DFT results

1. Ba6SnNb4O18 (space group R-3m): r2SCAN entropy of lattice vibrations at 50 K 55 J/(mol K), entropy of lattice vibrations at 100 K 194 J/(mol K), entropy of lattice vibrations at 200 K 467 J/(mol K), entropy of lattice vibrations at 298 K 682 J/(mol K), entropy of lattice vibrations at 600 K 1131 J/(mol K), entropy of lattice vibrations at 1000 K 1485 J/(mol K)
2. LaBe13 (space group Fm-3c): r2SCAN distance to the convex hull 0.0 meV atom⁻¹, crystal binding energy relative to isolated atoms 3.95 eV per atom, Fermi-level density of states 0.20 per eV per atom, Sommerfeld constant without mass enhancement 6.4 mJ/(mol K²), calculated density 3.02 g/cm3 [measured: Sommerfeld coefficient = 9.1 mJ/(mol K²) (below 10 K, from the heat capacity, on a single crystal), density = 2.98 g/cm³ (X-ray density)]
3. PaNpPu2S4 (space group P2/m): r2SCAN distance to the convex hull 0.0 meV atom⁻¹, crystal binding energy relative to isolated atoms 5.68 eV per atom, Fermi-level density of states 0.65 per eV per atom, Sommerfeld constant without mass enhancement 12.32 mJ/(mol K²), calculated density 10.25 g/cm3, E_form (SOC) -2.005 eV per atom
4. RbSmO2 (space group R-3m): r2SCAN entropy of lattice vibrations at 50 K 13.2 J/(mol K), entropy of lattice vibrations at 100 K 38.8 J/(mol K), entropy of lattice vibrations at 200 K 83.6 J/(mol K), entropy of lattice vibrations at 298 K 117.2 J/(mol K), entropy of lattice vibrations at 600 K 182.4 J/(mol K), entropy of lattice vibrations at 1000 K 232.4 J/(mol K)
5. CoIr3 (space group Pm-3m): PBEsol+DMFT electronic specific heat coefficient 16.960 mJ/(mol K²)
6. CaNiCu (space group Cm): r2SCAN distance to the convex hull 64 meV atom⁻¹, crystal binding energy relative to isolated atoms 3.60 eV per atom, Fermi-level density of states 0.57 per eV per atom, Sommerfeld constant without mass enhancement 4.02 mJ/(mol K²), calculated density 4.93 g/cm3
7. Sc2Rh2Al (space group Immm): r2SCAN distance to the convex hull 73 meV atom⁻¹, crystal binding energy relative to isolated atoms 5.46 eV per atom, Fermi-level density of states 0.49 per eV per atom, Sommerfeld constant without mass enhancement 5.70 mJ/(mol K²), calculated density 6.12 g/cm3
8. Sc2V4Ga3N3 (space group C2/c): r2SCAN distance to the convex hull 25 meV atom⁻¹, crystal binding energy relative to isolated atoms 5.24 eV per atom, Fermi-level density of states 0.44 per eV per atom, Sommerfeld constant without mass enhancement 12.4 mJ/(mol K²), calculated density 5.93 g/cm3
9. Pd2AlSn3 (space group Pn-3m): PBEsol mean linear thermal expansivity at 300 K 13.41 10⁻⁶/K, Grüneisen coefficient at a temperature of 300 K 2.050, Cp (300 K) 149.34 J/(mol K), entropy at 298.15 K 235.56 J/(mol K)
10. CeTcPH (space group P4/nmm): r2SCAN distance to the convex hull 19 meV atom⁻¹, crystal binding energy relative to isolated atoms 4.93 eV per atom, Fermi-level density of states 0.69 per eV per atom, Sommerfeld constant without mass enhancement 6.52 mJ/(mol K²), calculated density 7.11 g/cm3
11. HfMoSi (space group Pnma): r2SCAN entropy of lattice vibrations at 50 K 5.4 J/(mol K), entropy of lattice vibrations at 100 K 22.5 J/(mol K), entropy of lattice vibrations at 200 K 56.1 J/(mol K), entropy of lattice vibrations at 298 K 81.3 J/(mol K), entropy of lattice vibrations at 600 K 130.5 J/(mol K), entropy of lattice vibrations at 1000 K 168.0 J/(mol K)
12. YbTc2O8 (space group P-3m1): r2SCAN+rVV10 distance to the convex hull 0.0 meV atom⁻¹, crystal binding energy relative to isolated atoms 5.48 eV per atom, Fermi-level density of states 0.36 per eV per atom, Sommerfeld constant without mass enhancement 9.3 mJ/(mol K²), calculated density 5.05 g/cm3, E_form (SOC) -1.996 eV per atom
13. PtGeS3 (space group C2/m): r2SCAN+rVV10 CV at 50 K 28.5 J/(mol K), CV at 100 K 58.0 J/(mol K), CV at 200 K 95.0 J/(mol K), CV at 298 K 109.0 J/(mol K), CV at 600 K 120.5 J/(mol K), CV at 1000 K 123.0 J/(mol K)
14. Cr9CoIr2 (space group Immm): PBEsol+DMFT electronic specific heat coefficient 55.62 mJ/(mol K²)
15. TaRuSb (space group F-43m): r2SCAN+rVV10, harmonic, at constant volume r2SCAN harmonic phonon heat capacity at 298 K 70.2 J/(mol K)
16. (10-10)-oriented Hf2CrB6 surface (space group P6/mmm), d_slab = 4.6 Å: PBEsol+DMFT electronic specific heat coefficient 56.178 mJ/(mol K²)
17. Zr2Nb4C3Sb3 (space group C2/c): r2SCAN distance to the convex hull 59 meV atom⁻¹, crystal binding energy relative to isolated atoms 6.27 eV per atom, Fermi-level density of states 0.34 per eV per atom, Sommerfeld constant without mass enhancement 9.5 mJ/(mol K²), calculated density 7.95 g/cm3, E_form (SOC) -0.637 eV per atom
18. Sr7Au5 (space group C2/m): r2SCAN distance to the convex hull 40 meV atom⁻¹, crystal binding energy relative to isolated atoms 3.15 eV per atom, Fermi-level density of states 0.51 per eV per atom, Sommerfeld constant without mass enhancement 14.4 mJ/(mol K²), calculated density 6.32 g/cm3, E_form (SOC) -0.674 eV per atom
19. La2MgZn4Ge3 (space group P-4m2): r2SCAN distance to the convex hull 70 meV atom⁻¹, crystal binding energy relative to isolated atoms 3.21 eV per atom, Fermi-level density of states 0.25 per eV per atom, Sommerfeld constant without mass enhancement 6.0 mJ/(mol K²), calculated density 6.49 g/cm3
20. ZnMn4O8 (space group R-3m): r2SCAN+U CV at 50 K 27 J/(mol K), CV at 100 K 77 J/(mol K), CV at 200 K 179 J/(mol K), CV at 298 K 240 J/(mol K), CV at 600 K 299 J/(mol K), CV at 1000 K 315 J/(mol K)
21. RhPt5 (space group Cmmm), +3% biaxial strain parallel to (010): PBEsol+DMFT electronic specific heat coefficient 31.542 mJ/(mol K²)
22. Ca2CrP3 (space group P-1), -3% biaxial strain parallel to (001): PBEsol+DMFT electronic specific heat coefficient 8.592 mJ/(mol K²)
23. TaFeCoZn (space group F-43m): r2SCAN distance to the convex hull 102 meV atom⁻¹, crystal binding energy relative to isolated atoms 4.79 eV per atom, Fermi-level density of states 0.43 per eV per atom, Sommerfeld constant without mass enhancement 4.04 mJ/(mol K²), calculated density 11.47 g/cm3, E_form (SOC) -0.086 eV per atom
24. TlV5S8 (space group Cm): r2SCAN CV at 50 K 63 J/(mol K), CV at 100 K 162 J/(mol K), CV at 200 K 274 J/(mol K), CV at 298 K 311 J/(mol K), CV at 600 K 339 J/(mol K), CV at 1000 K 346 J/(mol K)